Calculated properties

| formula | space group | observed | theory | average atomic volume at 300 K [Å³ per atom] | density ρ at T = 300 K [g/cm3] | static bulk modulus [GPa] | bulk modulus (0 K) [GPa] | bulk modulus (300 K) [GPa] | constant-pressure heat capacity at 300 K [J/(mol K)] |
|---|---|---|---|---|---|---|---|---|---|
| chalcopyrite CuBSe2 | I-42d | - | r2SCAN | 17.10 | 5.64 | 98 | 95 | 93 | 86.4 |
| tetragonal YB4 | P4/mbm | volume 10.16 Å³/atom (diffraction), density 4.36 g/cm³ (tetragonal), bulk modulus 185 GPa (powder, high-pressure X-ray diffraction) | r2SCAN | 10.26 | 4.28 | 183 | 177 | 176 | 73.0 |
| VS | P63/mmc | volume 14.21 Å³/atom (diffraction), density 4.89 g/cm³ (hexagonal, theoretical density) | r2SCAN | 15.86 | 4.35 | 96 | 94 | 92 | 44.8 |
| Mg2NF | I41/amd | volume 11.00 Å³/atom (diffraction), density 3.07 g/cm³ (tetragonal, X-ray density, powder X-ray diffraction) | r2SCAN | 11.11 | 3.05 | 106 | 103 | 102 | 78.8 |
| tetragonal AgCuAl2Te4 | I-4 | - | r2SCAN+rVV10 | 28.82 | 5.30 | 54 | 54 | 53 | 189.6 |
| orthorhombic AgCd2GaS4 | Pmn21 | volume 23.30 Å³/atom (293 K, diffraction), density 4.7557 g/cm³ (orthorhombic, X-ray density) | r2SCAN | 23.66 | 4.66 | 63 | 62 | 61 | 184.8 |
| thiospinel CoRh2S4 | Fd-3m | - | r2SCAN | 17.04 | 5.47 | 106 | 104 | 103 | 154.0 |
| B-Nb2O5 | - | volume 11.91 Å³/atom (diffraction), density 5.29 g/cm³ (B, X-ray); Nb2O5 (high-temperature form, P2/m): heat capacity 31.57 cal/(mol K) (298 K) | r2SCAN | 12.15 | 5.19 | 111 | 110 | 109 | 130.9 |
| cubic AlAs | - | volume 22.67 Å³/atom (diffraction), density 3.76 g/cm³ (cubic, 300 K), bulk modulus 77.9 GPa (zincblende), heat capacity 45.8 J/(mol K) (298.15 K) | r2SCAN | 23.03 | 3.67 | 76 | 75 | 74 | 44.0 |
| wolframite-type InTaO4 | - | volume 11.98 Å³/atom (diffraction), bulk modulus 179 GPa (wolframite) | r2SCAN | 12.18 | 8.17 | 190 | 186 | 185 | 114.0 |
| 4H-SiC | - | density 3.19 g/cm³ (4-layer polytype, ceramic, sintered, mixed 4H/6H, powder with 0.22 wt% O), bulk modulus 220 GPa (4H, 300 K), heat capacity 27.6 J/(mol K) (4H, 298 K); SiC (R3m): volume 10.34 Å³/atom (diffraction) | r2SCAN | 10.42 | 3.19 | 228 | 222 | 221 | 26.8 |
| YScO3 | Ibca | YScO3 (perovskite, Pnma): density 4.931 g/cm³ (from unit-cell volume) | r2SCAN | 13.53 | 4.46 | 162 | 158 | 155 | 99.5 |
| triclinic Ba2P2TeO9 | P-1 | - | r2SCAN | 15.62 | 4.62 | 54 | 52 | 51 | 251 |
| tetragonal ordered Ga0.75Al0.25P | I-42m | - | r2SCAN | 20.48 | 3.65 | 88 | 87 | 86 | 43.0 |
| tetragonal NbAs | I41md | volume 17.39 Å³/atom (diffraction), density 7.93 g/cm³ (tetragonal), bulk modulus 180 GPa (tetragonal, high-pressure XRD), heat capacity 46.08 J/(mol K) (Weyl semimetal phase, single crystal, 300 K, thermal relaxation calorimetry) | r2SCAN | 17.71 | 7.87 | 169 | 167 | 165 | 46.4 |
| CoNiSi4 | P4/mmm | - | r2SCAN | 12.78 | 4.98 | 188 | 183 | 180 | 127.8 |
| trigonal Ge2Sb2Te5 | - | density 6.441 g/cm³ (trigonal, X-ray density), bulk modulus 44 GPa (trigonal, 298 K, Birch-Murnaghan fit, K' fixed at 4, high-pressure X-ray diffraction); Ge2Sb2Te5 (phase not stated): heat capacity 210 J/(mol K) | r2SCAN+rVV10 | 30.72 | 6.17 | 30 | 29 | 25 | 224.1 |
| 1T-TiTe2 | - | volume 26.76 Å³/atom (diffraction), density 6.28 g/cm³, bulk modulus 28.6 GPa (1T, CdI2-type trigonal, powder, high-pressure synchrotron XRD) | r2SCAN+rVV10 | 27.76 | 6.04 | 28 | 27 | 24 | 73.5 |
| hexagonal La2O2S | P-3m1 | volume 19.70 Å³/atom (diffraction), density 5730 kg/m³ | r2SCAN | 20.07 | 5.66 | 104 | 102 | 100 | 112.0 |
| rhombohedral ZnAl4As4Se | R3m | - | r2SCAN | 23.01 | 3.98 | 73 | 72 | 72 | 224 |
| antiperovskite Sr3SnO | - | density 4.78 g/cm³ (perovskite type) | r2SCAN+rVV10 | 27.26 | 4.84 | 51 | 50 | 48 | 121.0 |
| rhombohedral MgB9N | R-3m | volume 7.96 Å³/atom (293 K, diffraction), density 2.57 g/cm³ (trigonal, X-ray density from lattice parameters) | r2SCAN | 7.98 | 2.56 | 215 | 208 | 206 | 129 |
| kagome-staircase Mn3V2O8 | - | volume 11.99 Å³/atom (diffraction), bulk modulus 116 GPa (high-pressure XRD to 12 GPa) | r2SCAN+U | 12.03 | 4.19 | 112 | 110 | 109 | 250 |
| Hf3ZrO8 | P1 | - | r2SCAN | 11.30 | 9.24 | 219 | 212 | 207 | 229 |